DFT results

r2SCAN gives BaPbLu4O8 in Amm2 (+1.5% biaxial strain in the (001) plane) a V/N of 15.0 A^3/atom.

r2SCAN gives Pt2W in P6/mmm, No. 191 a V/N of 15.4 A^3/atom.

r2SCAN+rVV10 predicts that LaSb2P in Pm, No. 6 has a V/N of 27.5 A^3/atom.

r2SCAN+rVV10 gives GaScZnO4 in R3m, No. 160 a V/N of 11.2 A^3/atom.

r2SCAN+rVV10 predicts that a random solid solution of InxAl1−xAs (x = 0.756) in F-43m, No. 216 has a V/N of 26.7 A^3/atom.

HSE06 gives LaMn2Ge2 in Fmmm a V/N of 20.7 A^3/atom.

PBEsol predicts that In2HgCu2Se5 in Cm, No. 8 has a V/N of 25.0 A^3/atom.

r2SCAN predicts that θ-aluminum(III) oxide in C2/m, No. 12 has a V/N of 9.4 A^3/atom. As measured, Al2O3 (C2/m) has a volume of 9.37 Å³/atom (diffraction).

vdW-DF3-opt2 predicts that Ti2HfN2 in Immm, No. 71 (at 7.5 GPa) has a V/N of 11.8 A^3/atom.

r2SCAN+U predicts that YFeO3 in R-3c has a V/N of 11.3 A^3/atom. When YFeO3 (Pnma) is measured, the volume is 11.19 Å³/atom (diffraction).

PBEsol predicts that Hg4S2SeTe in Cm, No. 8 has a V/N of 23.3 A^3/atom.

r2SCAN+rVV10 predicts that Ba3Sb2F in Cmcm, No. 63 has a V/N of 34.4 A^3/atom.